Calculated properties

Compound & Space group & System & Functional & Remark & Result & expt. \\
\hline
trigonal barium calcium niobium oxide Ba3CaNb2O9 & P-3m1 & - & r²SCAN shifted to the HSE06 gap & - & long-wavelength refractive index 2.07; high-frequency dielectric constant ε_∞ 4.28; refractive index at 589 nm 2.12; long-wavelength Δn 0.027; optical birefringence at 589 nm 0.030; Abbe's number 29 & - \\
Sb2TeSe2 & R3m & - & HSE06 hybrid DFT & - & calculated E_g^dir 0.65 eV & - \\
Y4MnFe2AlO12 & P21/c & - & r2SCAN meta-GGA & not an altermagnet, but too close in energy to one to be ranked & maximum spin polarization of the current over all directions 0.00 %; maximum altermagnetic spin splitting 0.00 eV; average altermagnetic spin splitting 0.000 eV & - \\
monoclinic Y6SbTe3S2 & C2/m & - & r²SCAN+rVV10 & - & electric field gradient V_zz at Sb -0.64 ×10²¹ V/m²; electric field gradient asymmetry η at the antimony nucleus 0.41; absolute value of the nuclear quadrupole coupling constant of antimony 8.38 MHz; max. NQR freq. (Sb) 2.44 MHz; electric field gradient V_zz at S 0.15 ×10²¹ V/m²; electric field gradient asymmetry η at the sulfur nucleus 0.54 & - \\
monteponite (CdO) & - & +1.6% biaxial strain parallel to (001) & HSE06 hybrid DFT & doubtful & calculated band gap 0.8 eV & unstrained CdO (Fm-3m): band gap 0.84 eV (100 K, thermoreflectance) \\
orthorhombic cerium nickel boride Ce2NiB10 & Pbam & (010) face, B termination above Ni & r2SCAN meta-GGA & - & WF 5.1 eV & - \\
Fm-3m NiSi2(111) on P42/mbc PdSe(100) & - & - & r²SCAN+rVV10 & - & minimum distance across the interface d_min 2.33 angstrom; interfacial dipole -0.70 eV & - \\
monoclinic intermetallic SrPtGa3 & C2/c & substitutional silicon impurity at the gallium site (Si_Ga) (5-fold site), sublattice concentration 1/18 & r2SCAN meta-GGA & - & density of electronic states g(E) within roughly 0.4 eV on either side of the Fermi level 0.308 states/eV per atom & - \\
monoclinic K2Ca6Si4O15 & P2/c & silicon vacancy (V_Si), 4g (0.22, 0.21, 0.24), in the defect's most favourable growth limit & r²SCAN with HSE06 band edges & - & defect formation energy at mid-gap 2.59 eV & - \\
CuAgIn2 & Imm2 & - & r2SCAN meta-GGA & - & reflectance dip wavelength 640 nm; reflectance at the dip 71 % & - \\
orthorhombic intermetallic Fe2RhPd3 & Cmmm & - & r2SCAN meta-GGA & - & plasma frequency 5.19 eV; √⟨v_F²⟩ 5.33 ×10⁵ m/s; electrical resistivity times electron MFP 12.6 ×10⁻¹⁶ Ω m²; minimum unscreened plasma frequency 4.97 eV; maximum Drude plasma frequency 5.50 eV; resistivity–mean free path product along the best axis 10.6 ×10⁻¹⁶ Ω m² & - \\
monoclinic bismuth manganese sulfide Bi4MnS7 & C2/m & - & r2SCAN meta-GGA & - & ⟨q_Bader⟩(Bi) 1.37 e; ⟨q_Bader⟩(Mn) 1.29 e; ⟨q_Bader⟩(S) -0.97 e & - \\
Co13Pt3 & P-6m2 & - & r2SCAN meta-GGA & - & E_f 0.0 eV atom⁻¹ & - \\
orthorhombic lanthanum gallium oxide La3GaO6 & Cmc21 & gallium antisite on the lanthanum site (Ga_La), 8b lattice site, (x, y, z) = (0.19, 0.39, 0.04), growth limit where this defect forms most easily & r²SCAN with HSE06 band edges & further charges may be stable & ΔE_f(q = 0) with the Fermi energy at the VBM 2.02 eV; ΔE_f(q = -1) with the Fermi energy at the VBM 5.97 eV; ΔE_f(q = -2) with the Fermi energy at the VBM 9.73 eV & - \\
orthorhombic PbMg2Se2Te & Immm & ε_[001] = +1.5%, uniaxial & MACE-MPA-0 (machine-learned potential) & - & strain energy per atom 1.239 meV/atom; stress along the uniaxial loading direction (positive for tension) 1.006 GPa & - \\
hexagonal manganese gallium nitride Mn2GaN & P63/mmc & - & DFT (PBEsol) & - & calculated E_g^dir 0.17 eV & - \\
orthorhombic lanthanum titanium oxide LaTi2O5 & Pmmn & - & r²SCAN+U & - & ⟨q_Bader⟩(La) 2.20 e; ⟨q_Bader⟩(Ti) 2.16 e; ⟨q_Bader⟩(O) -1.30 e & - \\
Cs4BaF6 & R-3c & - & r²SCAN shifted to the HSE06 gap & - & long-wavelength refractive index 1.51; high-frequency dielectric constant ε_∞ 2.27; refractive index at 589 nm 1.52; long-wavelength Δn 0.005; optical birefringence at 589 nm 0.006; Abbe's number 77 & - \\
rhombohedral magnesium titanium fluoride MgTiF6 & R-3 & holes in the valence band & r²SCAN+SOC & The holes are so heavy that they may hop rather than move in bands, which the calculation assumes & thermopower at 600 K for a doping level of 1e+18 cm⁻³ 896 μV/K; thermopower at 600 K for a doping level of 1e+19 cm⁻³ 698 μV/K; thermopower at 600 K for a doping level of 1e+20 cm⁻³ 499 μV/K; thermopower at 600 K for a doping level of 1e+21 cm⁻³ 300 μV/K & - \\
BaCuZnGa2 & I-4m2 & - & rMS-RPBEl & - & cell volume per atom 22 Å^3/atom & - \\
Ca3YSe4 & Cmmm & (110) surface, ending in half a plane of Ca over 2 Se & r²SCAN+rVV10 & - & Δz of surface Ca (positive away from the slab center) -0.18 angstrom & - \\
hexagonal niobium rhenium sulfide Nb3ReS8 & P-6m2 & - & r²SCAN+D3(BJ) & - & calculated band gap 0.0 eV & - \\
Ag3VSe3S & R3m & S vacancy, in the growth that favours it most & r²SCAN+rVV10 with HSE06 band edges & further charges may be stable & ΔE_f(q = 0) with the Fermi energy at the VBM 1.03 eV & - \\
monoclinic RbAg2Br2Cl & P21/m & - & HSE06 hybrid DFT & - & calculated E_g^dir 3.04 eV; calculated electronic band gap E_g with SOC included 2.94 eV & - \\
trigonal potassium thorium platinum antimonide KThPt2Sb2 & P-3m1 & - & r²SCAN+rVV10 & - & ⟨q_Bader⟩(K) 0.78 e; ⟨q_Bader⟩(Th) 2.06 e; ⟨q_Bader⟩(Pt) -1.29 e; ⟨q_Bader⟩(Sb) -0.13 e & - \\
Y3P2Se & I4/mmm & - & r2SCAN meta-GGA & - & electric field gradient V_zz at P -0.36 ×10²¹ V/m²; electric field gradient asymmetry η at the phosphorus nucleus 0.00; electric field gradient V_zz at Se -0.52 ×10²¹ V/m²; electric field gradient asymmetry η at the selenium nucleus 0.00 & - \\
CoNiSi4 & R-3m & - & r2SCAN meta-GGA & - & modulus of elasticity in shear 88 GPa; Young's modulus E 228 GPa & - \\
BaMg2Au2Sn2 & R-3m & - & r2SCAN meta-GGA & - & 5p-projected electron count per Ba site in the occupied bands 6.0; DOS-weighted average of E − E_F over occupied Ba 5p states -14.15 eV; 5d-projected electron count per Au site in the occupied bands 9.7; DOS-weighted average of E − E_F over occupied Au 5d states -5.02 eV; 5s-projected electron count per Sn site in the occupied bands 1.7; DOS-weighted average of E − E_F over occupied Sn 5s states -7.53 eV & - \\
hexagonal scandium platinum silicide ScPtSi & P-6m2 & - & r2SCAN meta-GGA & - & ⟨q_Bader⟩(Sc) 1.66 e; ⟨q_Bader⟩(Pt) -1.76 e; ⟨q_Bader⟩(Si) 0.10 e & - \\
TiN on top of GaAs(110) & - & - & r2SCAN meta-GGA & - & interfacial energy per unit area (γ_int) 1.77 J/m² & - \\
cubic Cu12As4S13 & I-43m & - & HSE06 hybrid DFT & - & calculated band gap 0.0 eV & Cu12As4S13 (I-43m): band gap 1.75 eV (nanostructure) \\
orthorhombic Ta4NbV3W4Mo4 & Amm2 & - & PET-MAD-S 1.6 (machine-learned potential) & - & cell volume per atom 16 Å^3/atom & - \\